Computed values

1. LaTa3O6 (P6_322, hexagonal), gap: HSE06, wavelength: 589, thickness: 500: r2SCAN with independent particles and HSE06's gap, at 589 nm refractive index at 589 nm, if that lies below the direct gap 2.96, birefringence at 589 nm, if that lies below the direct gap 0.866
2. Mg3Ga (I4/mmm, tetragonal): r2SCAN (remark: without LO-TO splitting) highest zone-center phonon frequency 281 cm-1
3. Sc2RuCuGa4 (Amm2, orthorhombic): r2SCAN field gradient Vzz (Ru) -2.58 ×10²¹ V/m², field gradient's asymmetry (Ru) 0.41, quadrupole coupling size (Ru) 28.7 MHz, highest NQR line (Ru) 8.33 MHz, field gradient Vzz (Cu) 3.58 ×10²¹ V/m², field gradient's asymmetry (Cu) 0.32
4. Ta2SiGe3 (Cm, monoclinic): PBEsol lowest optical phonon at the zone centre (negative if imaginary) 125.7 cm⁻¹, electron-phonon coupling constant λ 0.269, electrons' mean free path at 300 K 13.64 nm
5. SrAu4CuGa2 (R-3m, rhombohedral), (10-10)-oriented surface, 3.8 Å thick layer: PBEsol (remark: doubtful) work function 4.26 eV
6. AuSnSb2 (I-42d): LDA density of states within about 0.4 eV of the Fermi level 0.445 states/eV per atom
7. IrSF (R3m, rhombohedral), at 300 kelvin: r2SCAN+rVV10 frequency below which heat is carried in 100 nm grains (50%) 80 cm-1, frequency below which heat is carried in 100 nm grains (90%) 138 cm-1
8. rock salt vanadium monoxide (Fm-3m, cubic): LAK formation energy -2.30 eV/atom; vs experiment: formation enthalpy = -431.8 kJ/mol (face-centred cubic, 298 K)
9. In3GaNAs3 (Cm): r2SCAN shortest distance between two atoms 1.984 Å
10. HfW2Se8 (P-3m1, trigonal): rev-vdW-DF2 calculated smallest direct gap 0.484 eV
11. MgTaNbO6 (P2_12_12, orthorhombic): r2SCAN r2SCAN gap without the coupling 4.21 eV
12. MgTe (F-43m): HSE06+D3 calculated least direct gap 3.52 eV, density 3.93 g/cm³, energy above competing phases 68 meV/atom; vs experiment: band gap = 3.67 eV (2 K); MgTe (wurtzite, P63mc): density = 3.85 g/cm³
13. VO2F (Cc), at 300 K: r2SCAN lattice thermal conductivity (a) 4.0 W/(m K), lattice thermal conductivity (b) 4.2 W/(m K), lattice thermal conductivity (c) 6.8 W/(m K)
14. half-Heusler ZrRhBi, biaxially strained by -2% in the (001) plane: PBEsol lowest optical phonon at the zone centre (negative if imaginary) 154.6 cm⁻¹, mean electronic relative permittivity 18.60, long-wavelength refractive index (mean over directions) 4.313
15. PrGdCu2O2S2 (P4mm, tetragonal): HSE06 (remark: 4f levels left out) calculated band gap 2.79 eV
16. Sn(SCN)2 (tin(II) thiocyanate) (P-1, triclinic): r2SCAN+rVV10 energy above hull 360 meV/atom, cohesive energy 4.82 eV/atom, density 2.86 g/cm³, formation energy with spin-orbit coupling 0.128 eV/atom
17. RaHAt (P4/nmm, tetragonal): r2SCAN shifted to the HSE06 gap + spin-orbit coupling refractive index at 589 nm (across c) 2.25, refractive index at 589 nm (along c) 2.27
18. BaSr3Sb2O (I4mm): r2SCAN+rVV10 and r2SCAN largest shear thickness coupling k2 5.9 %, largest clamped film e31f 0.49 C/m², largest harvesting figure 1.5 GPa
19. Mg4GeSe2S3 (Cm, monoclinic): r2SCAN mean electron effective mass 0.14 m_e
20. NiSi(001)/Si(001) interface with Se substituted for Si, incorporated dose: 1.12x10^14 at/cm2: r2SCAN (remark: a nearly equal site gives another shift; an idealized interface; this method failed its lab check) shift of the electron barrier (doped less clean) -0.13 eV
21. CaRu2Sb2 (I4/mmm): r2SCAN electrons per atom (filled shells, Ru 4d) 7.7, band centre from the Fermi level (filled shells, Ru 4d) -2.24 eV, electrons per atom (filled shells, Sb 5s) 1.6, band centre from the Fermi level (filled shells, Sb 5s) -10.38 eV, electrons per atom (filled shells, Sb 5p) 3.5, band centre from the Fermi level (filled shells, Sb 5p) -4.08 eV
22. LiLaAu2Zn2 (C2/m, monoclinic): HISS volume 20.1 Å³/atom
23. HfAu4Al3 (R-3m, rhombohedral): r2SCAN states at Fermi level with spin-orbit coupling 0.29 per eV per atom
24. Pt2RhSn (P4/mmm, tetragonal): r2SCAN states at Fermi level with spin-orbit coupling 0.65 per eV per atom